* ScNi5 [P6/mmm]: DFT-r2SCAN L* 83, CIELAB a* 0.00, color parameter b* 3, chroma C* 3
* Al4CN2O [I-42m]: HSE12s computed band gap 3.1 eV
* Rb2CaCd2O4 [C2/m]: DFT-r2SCAN specific heat at constant volume at 298 K 0.399 kJ/(kg K)
* MgTa2Ti [P4/mmm]: DFT-PBEsol frequency of the lowest Γ-point optical mode (negative values denote imaginary frequencies) 64.27 1/cm
* AgNiAuF6 [P-31c]: r²SCAN+U per-axis rms displacement of Ag atoms from equilibrium at 0 K 0.044 Å, per-axis rms displacement of Ni atoms from equilibrium at 0 K 0.045 Å, per-axis rms displacement of Au atoms from equilibrium at 0 K 0.035 Å, per-axis rms displacement of F atoms from equilibrium at 0 K 0.069 Å
* rock-salt InSe [Fm-3m]: PBEsol+SOC (remark: without LO-TO splitting) highest Γ-point phonon frequency 99 1/cm [expt.: InSe (gamma (layered), R3m): highest zone-centre phonon = 227 cm⁻¹ (Raman)]
* ZnBe2O3 [Imm2], temperature: 300: DFT-r2SCAN r2SCAN-BTE phonon thermal conductivity at 300 K, maximised over all directions 53.18 W/(m K), lattice contribution to the thermal conductivity at 300 K (directional average, single isotope per element, r2SCAN + BTE) 45.36 W/(m K), four-phonon contribution to the total scattering rate of heat-carrying phonons at 300 K (BTE, r2SCAN) 3.9 %, κ-weighted median phonon MFP (r2SCAN, BTE, 300 K) 147.1 nm, a-axis lattice thermal conductivity at 300 K (r2SCAN, phonon BTE) 37.92 W/(m K), lattice thermal cond. κ_latt ∥ b (T = 300 K, r2SCAN, Boltzmann eq.) 53.18 W/(m K)
* Cs2CO3 [P21/c]: r²SCAN+D3 formation energy -1.9 eV/atom [expt.: formation enthalpy = -1139.7 kJ/mol (298 K)]
* InAl3As2Sb2 [R3m], +1.5% biaxial strain in the (0001) plane: DFT-HSE06 frequency of the lowest Γ-point optical mode (negative values denote imaginary frequencies) 43.55 1/cm
* MAX-phase Hf2AlC: DFT-r2SCAN formation energy -0.8 eV/atom
* AgHgSe [C2/m]: r²SCAN+rVV10 Ag-site Vzz -18.0 ×10²¹ V/m², EFG asymmetry parameter η at the Ag site 0.14, Se-site Vzz 12.8 ×10²¹ V/m², EFG asymmetry parameter η at the Se site 0.73
* Gd2AgZn [P4/mmm]: optB88-vdW+U+SOC computed band gap 0.0 eV
* CdBeSe2 [I-42d], constrained to the MgBeSe2 lattice: DFT-HSE06 computed band gap 3.0 eV
* Ba3AsN [C2/m]: r²SCAN+SOC σ/τ (undoped, 600 K) 3.2e-05 ×10¹⁸ per Ω m s, σ/τ (undoped, 900 K) 0.0031 ×10¹⁸ per Ω m s
* ZrAuCu4 [F-43m]: r²SCAN+SOC electronic DOS in a window of about ±0.2 eV centered on the Fermi energy 0.532 states/eV per atom
* VH2 [I4/mmm], (101) slab: DFT-r2SCAN surface formation energy 1.0 J/m2
* ordered SnS0.5Se0.5, two-dimensional (2D) nanosheet: DFT (LDA) ionization potential 4.6 eV
* ordered In0.8Ga0.2As [I-4]: DFT-PBEsol frequency of the lowest Γ-point optical mode (negative values denote imaginary frequencies) 60.12 1/cm, lattice thermal conductivity at 300 K, averaged over x, y and z 14.41 W/(m K), lattice contribution to the thermal conductivity normal to the c axis at 300 K 14.61 W/(m K), lattice thermal conductivity in the c direction at 300 K 14.01 W/(m K), directionally averaged lattice thermal conductivity at 300 K without isotope scattering 14.43 W/(m K)
* Y6GeSb2Se3 [C2/m]: r²SCAN+rVV10 plasma frequency 3.85 eV, √⟨v_F²⟩ 7.25 ×10⁵ m/s, ρ0λ product 24.7 ×10⁻¹⁶ Ω m², lowest Drude plasma frequency 3.72 eV, largest intraband plasma frequency 3.97 eV, ρλ product along the best axis 23.1 ×10⁻¹⁶ Ω m²
* CuCoCr4S8 [F-43m], Va_S⁰ (next to 3 Cr and 1 Cu), relative to the pure elements, supercell of 28 atoms: PET-OMat-S (machine-learned potential) formation energy E_f 2.0 eV
* Co2WSi3 [P-4m2]: DFT-r2SCAN (remark: doubtful: the gap is so narrow that the bands may be inverted) direction-averaged hole mass mh (harmonic mean) 0.390 m0
* Mg2ZnIn [I4/mmm]: DFT-r2SCAN interband ε2 at 0.5 eV 49, interband ε2 at 0.75 eV 16, interband ε2 at 1 eV 11, interband ε2 at 1.25 eV 15, interband ε2 at 1.5 eV 25, interband ε2 at 2 eV 28
* Sc2GeSe2 [P4/nmm]: DFT-r2SCAN total magnetic moment per atom 0.0 Bohr magnetons per atom
* amorphous Be0.9Si0.1O1.1 on monolayer WS2: dielectric-dependent PBE0 (remark: a learned potential made the glass; this method failed its lab check) computed forbidden gap width of the dielectric 8.483 eV
* ZrV4Mo5 [P4/mmm]: DFT-r2SCAN incompressibility 210 GPa
* HfZrAs2Se2 [Imm2]: DFT-r2SCAN solar absorptance αs (opaque) 55 %, luminous transmittance T_lum for a 10 nm thin film 33 %, hyperbolic bandwidth 0.47 eV, ⟨ε2^inter⟩ (800–2500 nm) 13
* MnSbS3 [Pnma]: r²SCAN+rVV10 largest sphere-integrated spin magnetic moment 3.55 μB, energy of the lowest competing magnetic order relative to the lowest altermagnetic order -67 meV per magnetic atom
* InAlO3 [R-3]: DFT-HSE06 computed band gap 4.4 eV
* I4/m Ta4N5(100) on R-3m BaGeF6(11-20): r²SCAN+rVV10 (remark: this method failed a lab check: work of separation) W_sep 0.570 J/m2
* YAgS2 [R-3m]: r²SCAN+rVV10 ΔE_hull 79 meV atom⁻¹, atomization energy per atom 4.91 eV/atom, mass density 4.09 g cm⁻³
* Hf2MoZn [P4/mmm]: DFT-r2SCAN formation energy -0.1 eV/atom
* MgZnSeTe [Pmm2]: DFT-PBEsol isotropic aggregate VS 1.987 km s⁻¹, Debye temperature from elastic constants 220.7 K